With DFT-r2SCAN, we obtain for LaFe2Al5 in Immm a second-order elastic constant C11 of 147 GPa, a second-order elastic constant C12 of 58.3 GPa, a second-order elastic constant C13 of 36.3 GPa, a second-order elastic constant C22 of 178 GPa, a second-order elastic constant C23 of 58.9 GPa and a second-order elastic constant C33 of 142 GPa. Calculations on orthorhombic ordered RhSn0.5Ge0.5 in Pmmn with DFT-r2SCAN yield a ħω_p (intraband, unscreened) of 5.44 eV, a lowest principal unscreened plasma frequency of 4.32 eV, an energy of the lowest plasmon mode of 18.11 eV, a plasmonic quality factor −ε1/ε2 at 633 nm of 0.18, a solar absorptance αs (opaque) of 44 % and a T_vis of a 10 nm film of 31 %. Calculations on monoclinic Ba2InGaN in P21/m with r²SCAN+rVV10 yield an interband contribution to ε2 at 3 eV of 6.9 and an interband contribution to ε2 at 5 eV of 6.2. With DFT-HSE06, we obtain for orthorhombic Ti3WPd2 in Cmmm (at 3 GPa) a lowest optical-branch frequency at the BZ center (negative for an imaginary mode) of 88.93 cm⁻¹. Calculations on a 2D slab of orthorhombic SiTe in Cmc21 (3 layers) with DFT (LDA) yield an energy of cleavage of 0.26 J/m2. Calculations on TiCu2Al in P4/mmm with DFT (LDA) yield a V/N of 13.1 Å^3/atom. When TiCu2Al (Fm-3m) is measured, the volume is 13.66 Å³/atom (diffraction). Calculations on triclinic C4H6FKN2O6S in P-1 with r²SCAN+rVV10 yield a second-order elastic constant C11 of 43.4 GPa, a second-order elastic constant C12 of 13.6 GPa, a second-order elastic constant C13 of 12.4 GPa, a second-order elastic constant C22 of 42.9 GPa, a second-order elastic constant C23 of 14.6 GPa and a second-order elastic constant C33 of 42.1 GPa. Calculations on tetragonal Mg5RhAg4 in P4/mmm with DFT-r2SCAN yield a plasma energy ħω_p of 6.67 eV, a √⟨v_F²⟩ of 10.1 ×10⁵ m/s, a ρ0λ product of 11.7 ×10⁻¹⁶ Ω m², a ħω_p,min of 6.45 eV, a Drude plasma energy (maximum over directions) of 6.77 eV and a resistivity scaling figure of merit ρλ for the best axis of 11.4 ×10⁻¹⁶ Ω m². With PET-OMat-S (machine-learned potential), we obtain for antiperovskite FeCo3N a longitudinal sound speed in the polycrystalline material of 6.372 km/s, a speed of sound (shear waves, polycrystal) of 3.180 km/s and a ΘD (elastic) of 486.7 K. Calculations on TaVNi2Al2 in P-4m2 with DFT-PBEsol yield a computed bandgap of 0.00 eV. With PET-OMat-S (machine-learned potential), we obtain for rhombohedral Ta2W4Mo in R-3m a lowest optical-branch frequency at the BZ center (negative for an imaginary mode) of 128.2 cm⁻¹. Calculations on tetragonal La5PtSe4 in I4/mmm with r²SCAN+rVV10 yield a resistivity × MFP, worst axis of 34.2 ×10⁻¹⁶ Ω m². Calculations on triclinic C15H6BrF4N in P-1 with r²SCAN+rVV10 yield a C 2p electron count per atom (filled states) of 2.6, an occupied C 2p band center relative to the valence band maximum of -5.29 eV, a H 1s electron count per atom (filled states) of 0.7, an occupied H 1s band center relative to the valence band maximum of -5.97 eV, a N 2p electron count per atom (filled states) of 3.5 and an occupied N 2p band center relative to the valence band maximum of -3.48 eV. With DFT-r2SCAN, we obtain for LaAu3Al2 in Cmmm a shortest Au–Al bond length of 2.69 angstrom and a shortest La–Au bond length of 3.14 angstrom. Calculations on orthorhombic CoGe2 in Cmce (+2% uniaxial strain along [100], other dimensions held) with DFT-PBEsol yield a computed bandgap of 0.00 eV. Measurements on unstrained CoGe2 (phase not stated) find a band gap of 0 eV (metallic, no gap). Calculations on ZrIrSb in F-43m with DFT-r2SCAN yield a CBM effective mass of 0.41 m_e. With optB86b-vdW, we obtain for orthorhombic WTiSiGe3 in Amm2 a V/N of 15.3 Å^3/atom. With DFT-r2SCAN, we obtain for La3RuAl3Ge2 in P-62m an optical reflectivity R at 450 nm of 53 %, an optical reflectivity R at 550 nm of 51 %, an optical reflectivity R at 633 nm of 48 % and an optical reflectivity R at 650 nm of 48 %. With DFT-r2SCAN, we obtain for orthorhombic YRu2RhB2 in Cmmm a mean Y Bader volume of 14.1 Å³, a mean Ru Bader volume of 16.1 Å³, a mean Rh Bader volume of 16.3 Å³ and a mean B Bader volume of 7.9 Å³. Calculations on tetragonal Ca4LaTe5 in I4/mmm with r²SCAN+rVV10 yield a Ca-3d N(EF) per eV per Ca atom of 0.12, a La-5d N(EF) per eV per La atom of 1.01, a La-4f N(EF) per eV per La atom of 0.15, a Te-5s N(EF) per eV per Te atom of 0.001 and a Te-5p N(EF) per eV per Te atom of 0.025. With DFT-PBEsol, we obtain for TaCoRuAl5 in Pmm2 (remark: without LO-TO splitting) a maximum zone-center phonon frequency (no LO-TO splitting) of 472 cm⁻¹. With DFT-r2SCAN, we obtain for CaCuP3 in P212121 a V/N of 18.8 Å^3/atom. Calculations on monoclinic BaSrSiSe4 in P21/m with r²SCAN with spin–orbit coupling yield a spin splitting of the valence band of 0.00 meV, a valence-band spin-splitting coefficient α of 0.00 eV Å, a CB spin splitting of 0.00 meV and a spin-splitting coefficient α for conduction electrons of 0.00 eV Å. Calculations on orthorhombic CuAlSeS in I212121 with DFT-HSE06 yield a computed bandgap of 2.64 eV. With r²SCAN+rVV10, we obtain for glassy titanium tantalum niobium oxide (Ta/(Ti+Ta+Nb) = 0.33, Nb/(Ti+Ta+Nb) = 0.06) (remark: a learned potential made the glass) a Born effective charge averaged over Nb atoms of 6.30 e, a Born effective charge averaged over O atoms of -2.61 e, a Born effective charge averaged over Ta atoms of 6.48 e and a Born effective charge averaged over Ti atoms of 5.28 e. Calculations on monoclinic Ba3In2P4 in C2/c with r²SCAN+rVV10 yield an effective mass of holes at 3° to the c-axis of 0.28 m_e, a mh* (3° from a*) of 0.99 m_e and an effective hole mass parallel to b of 1.6 m_e. With DFT-r2SCAN, we obtain for Ba3WO5Br2 in Cmcm an E above hull of 0.0 meV/atom, an E_coh of 5.67 eV atom⁻¹, a crystallographic density Dx of 5.69 g/cm3 and a SOC-corrected formation energy of -2.856 eV atom⁻¹. With HSE06 with spin–orbit coupling, we obtain for holes in alpha-BaZn2As2 in Pnma a Seebeck coefficient at 900 K and a carrier concentration of 1e+18 cm⁻³ of 310 μV K⁻¹, a Seebeck coefficient at 900 K and a carrier concentration of 1e+19 cm⁻³ of 373 μV K⁻¹, a Seebeck coefficient at 900 K and a carrier concentration of 1e+20 cm⁻³ of 205 μV K⁻¹ and a Seebeck coefficient at 900 K and a carrier concentration of 1e+21 cm⁻³ of 77 μV K⁻¹. Calculations on monoclinic Ba4CaCu2Fe4F28 in C2 with r²SCAN+U yield an effective mass of electrons along the crystallographic b axis of 24 m_e. Calculations on a (100)-oriented surface of orthorhombic Ga2BN2P in Imm2 (9.6 Å film) with HISS yield a computed bandgap of 2.98 eV. With DFT-r2SCAN, we obtain for Ba2LaRh in R3m an optical reflectivity R at 450 nm of 44 %, an optical reflectivity R at 550 nm of 44 %, an optical reflectivity R at 633 nm of 46 % and an optical reflectivity R at 650 nm of 46 %. Calculations on trigonal Sr3Mn2TiO9 in P-3m1 with r²SCAN+U yield an electron effective mass mn* (density of states) of 4.2 m_e, a Nc at 300 K of 2.2e+20 cm⁻³, a CB1–CB2 separation within the CBM spin channel of 0.00 eV, a hole eff. mass of 1.9 m_e, a DOS effective mass m*_DOS (holes) of 4.7 m_e and a 300 K effective density of valence-band states NV of 2.5e+20 cm⁻³.